orthorhombic NbVIr$_{2}$O$_{8}$ in Immm / DFT (PBEsol) (remark: without LO-TO splitting) / highest optical phonon frequency at Γ: 764 cm^-1
inverse perovskite Ca$_{3}$SnO / r2SCAN meta-GGA (remark: without LO-TO splitting) / highest optical phonon frequency at Γ: 298 cm^-1
orthorhombic In$_{2}$Ga$_{3}$AlP$_{6}$ in Pmm2 / GFN1-xTB (tight binding) (remark: without LO-TO splitting) / highest optical phonon frequency at Γ: 400 cm^-1
tetragonal LaAu$_{2}$F$_{8}$ in I422 / r2SCAN meta-GGA (remark: has imaginary modes; without LO-TO splitting) / highest optical phonon frequency at Γ: 532 cm^-1
Mg2Pd3Zn in P4/mmm / HSE12 (remark: without LO-TO splitting) / highest optical phonon frequency at Γ: 296 cm^-1
orthorhombic Y2TiO5 in Pnma / r2SCAN meta-GGA (remark: without LO-TO splitting) / highest optical phonon frequency at Γ: 861 cm^-1
trigonal RbZnInCl$_{6}$ in P312 / optPBE-vdW (remark: without LO-TO splitting) / highest optical phonon frequency at Γ: 262 cm^-1
tetragonal ZrVCu$_{2}$Si$_{4}$ in P4mm / DFT (PBEsol) (remark: without LO-TO splitting) / highest optical phonon frequency at Γ: 386 cm^-1
orthorhombic Al$_{3}$BP$_{3}$As in Pmm2, (001)-plane biaxial strain: -1.5% / DFT (PBEsol) (remark: without LO-TO splitting) / highest optical phonon frequency at Γ: 654 cm^-1
β-SrBr2 in Fm-3m / rVV10 (remark: without LO-TO splitting) / highest optical phonon frequency at Γ: 116 cm^-1
tetragonal SnGeSeTe in P4mm / DFT-LDA (remark: without LO-TO splitting) / highest optical phonon frequency at Γ: 170 cm^-1
hexagonal Ti$_{5}$Ga$_{4}$ in P6$_{3}$/mcm / r2SCAN meta-GGA (remark: has imaginary modes; without LO-TO splitting) / highest optical phonon frequency at Γ: 320 cm^-1
tetragonal CdGa$_{2}$S$_{4}$ in I$\bar{4}$, cell parameters taken from CoGa$_{2}$S$_{4}$ / DFT (PBEsol) (remark: without LO-TO splitting) / highest optical phonon frequency at Γ: 401 cm^-1 [lab value: unstrained CdGa2S4 (I-4): highest zone-centre phonon = 367 cm⁻¹ (infrared reflectivity)]
orthorhombic Cd$_{4}$HgS$_{4}$Se in Imm2 / Stillinger-Weber (force field) (remark: without LO-TO splitting) / highest optical phonon frequency at Γ: 379 cm^-1
RbNaThCl6 in P-31c / r2SCAN+rVV10 (remark: has imaginary modes; without LO-TO splitting) / highest optical phonon frequency at Γ: 295 cm^-1
cubic Ca$_{2}$PdAu in Fm$\bar{3}$m, (110)-plane biaxial strain: -0.5% / DFT (PBEsol) (remark: without LO-TO splitting) / highest optical phonon frequency at Γ: 218 cm^-1
cubic TiMo$_{2}$Al in F$\bar{4}$3m / EAM (force field) (remark: without LO-TO splitting) / highest optical phonon frequency at Γ: 272 cm^-1
In4N2PSb in P3m1, -1% biaxial strain in the (0001) plane / DFT (PBEsol) (remark: without LO-TO splitting) / highest optical phonon frequency at Γ: 491 cm^-1
Sn3BrF5 in P21/c / r2SCAN meta-GGA (remark: without LO-TO splitting) / highest optical phonon frequency at Γ: 477 cm^-1
trigonal MgScPt$_{2}$Ga$_{2}$ in P$\bar{3}$m1 / PET-MAD-S 1.6 (machine-learned potential) (remark: without LO-TO splitting) / highest optical phonon frequency at Γ: 311 cm^-1
tetragonal TaPd$_{2}$Pt in P4/mmm, cell parameters taken from VPd$_{2}$Pt / HSE06 hybrid DFT (remark: without LO-TO splitting) / highest optical phonon frequency at Γ: 222 cm^-1
monoclinic C$_{4}$H$_{21}$NO$_{6}$ in P2$_{1}$/m, at a pressure of 2 GPa / CHGNet 0.3.0+D3(BJ) (machine-learned potential) (remark: without LO-TO splitting) / highest optical phonon frequency at Γ: 3212 cm^-1
tetragonal AuGaSe$_{2}$ in I$\bar{4}$2d / r2SCAN meta-GGA (remark: without LO-TO splitting) / highest optical phonon frequency at Γ: 236 cm^-1
monoclinic Rb$_{4}$HCl$_{2}$Br in P2/m / r2SCAN+D4 (remark: without LO-TO splitting) / highest optical phonon frequency at Γ: 476 cm^-1
cubic ZnIr$_{2}$Ga in Fm$\bar{3}$m / DFT (PBEsol) (remark: without LO-TO splitting) / highest optical phonon frequency at Γ: 223 cm^-1
trigonal GeSb$_{4}$S$_{7}$ in P$\bar{3}$m1 / r2SCAN+rVV10 (remark: has imaginary modes; without LO-TO splitting) / highest optical phonon frequency at Γ: 292 cm^-1
C12H12S4 in P21/c, at 2 GPa / r2SCAN+D3(BJ) (remark: without LO-TO splitting) / highest optical phonon frequency at Γ: 3130 cm^-1
In4As3Sb in R3m, -0.5% biaxial strain in the (0001) plane / N12 (remark: without LO-TO splitting) / highest optical phonon frequency at Γ: 214 cm^-1
cubic Ru$_{3}$Pt in Pm$\bar{3}$m / DFT (PBEsol) (remark: without LO-TO splitting) / highest optical phonon frequency at Γ: 193 cm^-1
orthorhombic TiGaSi in Cmcm, (001)-plane biaxial strain: -2.4% / SevenNet-0 (machine-learned potential) (remark: without LO-TO splitting) / highest optical phonon frequency at Γ: 304 cm^-1
triclinic Fe$_{2}$CrTi$_{3}$(PO$_{4}$)$_{6}$ in P1 / r2SCAN+U (remark: without LO-TO splitting) / highest optical phonon frequency at Γ: 1223 cm^-1
monoclinic Na$_{2}$Te$_{2}$O$_{5}$ in C2/c / r2SCAN meta-GGA (remark: without LO-TO splitting) / highest optical phonon frequency at Γ: 793 cm^-1